When amorphous zinc zirconium indium oxide (Zn₀.₄₂Zr₀.₃In₀.₂₈O₁.₄₄) is calculated with r²SCAN+rVV10 (remark: a learned potential made the glass), the phonon heat capacity C_v(100 K) in the harmonic approximation is 0.195 kJ/(kg K), the phonon heat capacity C_v(150 K) in the harmonic approximation is 0.286 kJ/(kg K), the phonon heat capacity C_v(200 K) in the harmonic approximation is 0.354 kJ/(kg K), the phonon heat capacity C_v(250 K) in the harmonic approximation is 0.403 kJ/(kg K), the phonon heat capacity C_v(300 K) in the harmonic approximation is 0.437 kJ/(kg K) and the phonon heat capacity C_v(400 K) in the harmonic approximation is 0.480 kJ/(kg K).
We ran r²SCAN+rVV10 on boehmite (aluminium oxyhydroxide) (space group Cmc2₁, #36) and found that its cell volume per atom is 8 A^3/atom. Measurements on it find a volume of 8.16 Å³/atom (diffraction).
We ran r2SCAN meta-GGA on NdBe₁₃ intermetallic (space group Fm3̄c, #226) and found that its volume-normalised absorption cross-section of a small spherical particle in water over 400–700 nm is 15 μm²/μm³ and its volume-normalised absorption cross-section of a small spherical particle in water over 700–1350 nm is 8.3 μm²/μm³.
We ran r2SCAN meta-GGA on ZrPtPd₂ intermetallic (space group P4/mmm, #123) and found that its lowest optical phonon frequency at Γ (imaginary shown as negative) is 125.9 cm⁻¹.